At the r2SCAN level, LaMg5Rh2 (Immm) shows a density of states at the Fermi level of 0.46 per eV per atom.

According to r²SCAN+U, Ca3Fe4Mo6O24 (P-1) has an electron effective mass m* of 8.40 m0.

According to r2SCAN, NbRhV$_2$ (Ama2) has a width of the energy range where the principal components of Re ε differ in sign of 0.00 eV and an average interband dielectric loss factor ε″ over the 800–2500 nm band of 71.

At the r2SCAN level, AuRhGeS4 (Imma) shows a ρ$_{calc}$ of 6.405 g/cm3, a nearest-neighbor distance averaged over all atoms of 2.383 Å, a lattice parameter along the a axis of 7.184 Å, a lattice parameter b of 7.232 Å, a c of 9.996 Å and an average of the 4 shortest interatomic distances from the Au site of 2.428 Å.

According to HSE06+SOC, holes in Pd$_3$PtS$_4$ (P4$_2$/m) has a thermoelectric power (TEP) at room temperature with doping of 1e+18 per cubic centimetre of 610 uV/K, a thermoelectric power (TEP) at room temperature with doping of 1e+19 per cubic centimetre of 412 uV/K, a thermoelectric power (TEP) at room temperature with doping of 1e+20 per cubic centimetre of 224 uV/K and a thermoelectric power (TEP) at room temperature with doping of 1e+21 per cubic centimetre of 61 uV/K.

At the r2SCAN level, Cs$_2$IrO$_{12}$Pa$_3$ (C2/m) shows a formation enthalpy of -2.71 eV/atom.

According to r2SCAN, YMg2Rh (Cmcm) has a shear modulus μ of 30.0 GPa, an elastic modulus (E) of 78.5 GPa, a negative ratio of transverse to axial strain of 0.31, a ρ$_{calc}$ of 4.67 g/cm3, a modulus of hydrostatic compression of 67.7 GPa and an A$_U$ of 1.2.

According to r²SCAN+rVV10, neutral molybdenum on the tantalum site (Mo$_{Ta}$) in Mo$_2$Se$_2$TaTe$_4$ (P3m1) (supercell size: 36 atoms, reference: pure elements) has an energy of formation of 0.65 eV.

At the r2SCAN level, CaIn$_2$Pd$_3$ (P6$_3$/mmc) shows a V$_{zz}$(Ca) of -1.02 ×10²¹ V/m², an asymmetry parameter of the electric field gradient at Ca of 0.00, a Ca NQCC (absolute value) of 1.00 MHz, a maximum calcium nuclear quadrupole resonance (NQR) frequency of 0.215 MHz, a V$_{zz}$(In) of 9.41 ×10²¹ V/m² and an asymmetry parameter of the electric field gradient at In of 0.00.

According to r²SCAN+U, MnO$_6$SrTe (P312) (temperature: 600 K) has a lattice contribution to the thermal conductivity parallel to a of 6.0 W/m·K, a lattice thermal conductivity κ$_l$ in the b direction of 6.0 W/m·K and a κ$_{lat}$ (c axis) of 2.8 W/m·K.

According to r²SCAN+rVV10, C$_8$H$_7$NO$_4$ (P2$_1$/c) has an energy above hull (E$_{hull}$) of 386 meV per atom, an atomisation energy per atom of 4.97 eV/atom and a ρ$_{calc}$ of 1.57 g/cm3.

According to r2SCAN, La3ScS6 (Pnnm) (at 300 K) has a median v$_g$ of heat-carrying phonons along the κ$_{max}$ direction of 1.7 km/s and a median phonon lifetime (heat-carrying modes, κ$_{max}$ direction) of 6.0 ps.

At the r2SCAN level, Sr2Ag4Zn5 (Fmmm) shows an unscreened Drude ħω_p of 5.15 eV, a lowest bare plasma energy over all polarisations of 4.68 eV, a lowest plasmon energy of 8.78 eV, a −Re(ε)/Im(ε) at a wavelength of 633 nm of 0.77, a fraction of incident sunlight absorbed by an opaque specimen of 28 % and a luminous transmittance of a 10 nm thick film of 34 %.

According to r2SCAN, GeN$_2$Ti$_4$Zn (P$\bar{6}$m2) has a d$_{NN}$(Ti–N) of 2.06 Å, a d$_{NN}$(Ti–Ge) of 2.70 Å and a d$_{NN}$(Ti–Zn) of 2.80 Å.

At the r2SCAN level, LaAg2Ga2 (P4/nmm) shows an optical dielectric constant (real part, 633 nm) of -9.0 and an ε$_2$ at 633 nm of 14.

According to HSE06, Ag$_2$GeHgSe$_2$Te$_2$ (P1) has a computed bandgap of 0.40 eV.

According to r2SCAN, Zr2BeAs (P21/m) has an optical dielectric constant (real part, 633 nm) of 4.5 and an ε$_2$ at 633 nm of 16.

According to r2SCAN, As$_2$O$_8$Pb$_3$ (R$\bar{3}$m) has a formation enthalpy of -1.43 eV/atom. As measured, As2O8Pb3 (P21/c) has a formation enthalpy of -1780.2 kJ/mol (298 K).

At the r²SCAN+rVV10 level, Ba2InGaS5 (Cmc21) (remark: without LO-TO splitting) shows a highest Γ-point phonon frequency of 389 cm⁻¹.

At the evGW0@r²SCAN level, S$_2$Te (C2) shows a computed lowest direct bandgap of 3.040 eV.

At the r2SCAN level, Ba$_2$BiCa$_2$SbSe (I4mm) shows a r²SCAN energy gap without spin-orbit interaction of 0.78 eV.

According to r2SCAN, Au$_2$IrZn$_8$ (Immm) has an imaginary dielectric function ε$_2$ (interband only) at 3 eV of 14 and an imaginary dielectric function ε$_2$ (interband only) at 5 eV of 6.2.

According to r2SCAN, a neutral antimony monovacancy (V$_{Sb}$) in A15 SbTa$_3$ (Sb-rich growth conditions) (remark: ends as Ta on Sb's site beside a vacancy of Ta) has an unrelaxed E$_{form}$ of 5.29 eV and a net magnetic moment change Δμ of 0.0 Bohr magnetons.

According to r2SCAN, arsenic on the boron site paired with a beryllium-on-boron substitution (As$_{B}$–Be$_{B}$) in cubic AsB has a (+1/0) level relative to the valence band maximum of 0.85 eV and a (0/-1) level relative to the valence band maximum of 1.28 eV.

According to r²SCAN+rVV10, NbPt$_2$S$_2$Se$_4$ (P3m1) has a lowest zone-center optical phonon frequency (negative if imaginary) of 23.93 cm⁻¹.

At the r2SCAN level, CsF$_6$KPb (P3m1) (remark: doubtful) shows a directionally averaged hole effective mass (harmonic mean) of 5.463 m0.

According to PET-MAD-S 1.6 (machine-learned potential), Ge$_2$O$_6$Zr (P$\bar{3}$1m) has a lowest zone-center optical phonon frequency (negative if imaginary) of 178.1 cm⁻¹, a directionally averaged lattice thermal conductivity κ$_L$ at room temperature of 16.61 W/m·K, an in-plane (⊥ c) lattice thermal conductivity at room temperature of 17.37 W/m·K, a c-axis κ$_{lat}$ at room temperature of 15.08 W/m·K and an average κ$_L$ at room temperature (isotopically pure) of 17.07 W/m·K.

At the r²SCAN+rVV10 level, Ba$_2$(H$_2$PO$_3$)$_2$(C$_2$O$_4$) (C2/c) shows a V/N of 12.2 A^3/atom. In the lab, it shows a volume of 12.33 Å³/atom (120 K, diffraction).

At the r2SCAN level, a (100)-oriented surface of IrNb (P4/mmm) (terminated by a half-occupied layer of Ir over Nb) shows a γ$_{surf}$ of 2.80 J m⁻².

At the r2SCAN level, PdSe (R3m) shows a Pd 4d PDOS at E$_F$ (states/eV/Pd atom) of 0.36 and a Se 4p PDOS at E$_F$ (states/eV/Se atom) of 0.43.

At the r²SCAN+rVV10 shifted to the HSE06 gap level, Ag$_2$BrCl$_2$Cu (Cmc2$_1$) shows a long-wavelength refractive index of 2.11, an ε$_{inf}$ of 4.47, an index of refraction at 589 nm of 2.24, a birefringence Δn at long wavelengths of 0.164, an optical birefringence at 589 nm of 0.208 and an absorption threshold for vertical transitions at α = 1 μm⁻¹ of 2.45 eV.

According to PBEsol, ilmenite-type CaO$_3$Sn ((0001) biaxial strain, ε = -1%) has a lowest zone-center optical phonon frequency (negative if imaginary) of 151.8 cm⁻¹, an average ε$_∞$ of 3.890, a direction-averaged n(0) of 1.972 and an optical anisotropy Δn (n$_e$ − n$_o$) of -0.083.